Simulation summary

compound & symmetry & case & method & remark & result & experimental value \\
\hline
Zr3Sc2Zn & P4/mmm, no. 123 & - & PET-OMAD-S (machine-learned potential) & - & average volume per atom 21.0 A^3/atom & - \\
Mg2FeH6 & Fm-3m, no. 225 & under +6.75% shear between [110] and [001] & DFT-PBEsol & without LO-TO splitting & highest Γ-point phonon frequency 1924 1/cm & unstrained Mg2FeH6 (Fm-3m): highest zone-centre phonon = 1873 cm⁻¹ (Raman and inelastic neutron scattering) \\